With DFT-HSE06, we obtain for monoclinic Dy2O3 (remark: 4f levels left out) a theoretical E_g^dir of 5.77 eV. Measurements on Dy2O3 (Ia-3) find a band gap of 5.0 eV.
With DFT-HSE06, we obtain for the strontium europium vanadium oxide Sr2EuV2O8 (space group No. 166) a theoretical E_g^dir of 1.65 eV.
With DFT-HSE06, we obtain for CuSbF6 (space group No. 225) a theoretical E_g^dir of 0.48 eV, a theoretical E_g^SOC of 0.47 eV and a theoretical spin-orbit-corrected direct band-gap energy of 0.47 eV.
With DFT-HSE06, we obtain for K2PaUS6 (space group P4/mmm) a theoretical E_g^dir of 1.70 eV.
With r2SCAN+U, we obtain for Na4FeO4 (space group P-1) a theoretical E_g^dir of 1.06 eV.
With r2SCAN+rVV10, we obtain for Cs3Sr2PaS6 (space group C2/m) a theoretical E_g^dir of 2.39 eV and a theoretical E_g^SOC of 2.26 eV.
Calculations on the potassium gadolinium beryllium sulfide KGdBeS3 (space group No. 63) with DFT-r2SCAN yield a theoretical E_g^dir of 3.10 eV.
With DFT-HSE06, we obtain for C13H7Cl3O2 (space group No. 2) a theoretical E_g^dir of 4.32 eV and a theoretical E_g^SOC of 4.25 eV.
Calculations on Mn3O2F4 (space group No. 136) with DFT-HSE06 yield a theoretical E_g^dir of 3.13 eV.
With DFT-r2SCAN, we obtain for Cu2SiSeS2 (space group No. 44) a theoretical E_g^dir of 0.57 eV.
Calculations on KH3Se2O6 (space group Pbcn) with DFT-HSE06 yield a theoretical E_g^dir of 6.08 eV and a theoretical E_g^SOC of 6.08 eV. As measured, it has an optical gap of 4.88 eV (single crystal, 293 K, optical absorption edge).
Calculations on Cs2NiGeBr6 (space group Fm-3m) with DFT-HSE06 yield a theoretical E_g^dir of 2.38 eV.
Calculations on Li3CaCuTe3 (space group R3m) with DFT-HSE06 yield a theoretical E_g^dir of 2.68 eV.
With DFT-HSE06, we obtain for the lithium silver palladium fluoride LiAgPd2F8 (space group No. 65) a theoretical E_g^dir of 1.27 eV.
With DFT-HSE06, we obtain for the thallium manganese tin chloride TlMnSn2Cl8 (space group No. 2) a theoretical E_g^dir of 1.53 eV and a theoretical E_g^SOC of 1.40 eV.
Calculations on the silver bismuth oxide Ag2BiO3 (space group No. 34) with DFT-r2SCAN yield a theoretical E_g^dir of 0.97 eV and a theoretical E_g^SOC of 0.93 eV. As measured, it has an optical gap of 1.25 eV (roughly, at an unstated temperature, by spectroscopic ellipsometry, on a polycrystal).